Computed values

At the HSE06 level, Na4CrSbO6 (C2) shows a calculated band gap E_g of 4.2 eV.

At the r2SCAN+U+rVV10 level, K2CoI3Br (P21/m) shows a calculated band gap E_g of 2.6 eV.

According to HSE06, RbPb2CeBr8 (P2/m) has a calculated band gap E_g of 3.9 eV.

According to B3LYP, wakefieldite (YVO4) has a calculated band gap E_g of 4.8 eV. Measurements on it find an optical gap of 3.7 eV (powder, 295 K, inflection point of the photoluminescence excitation edge).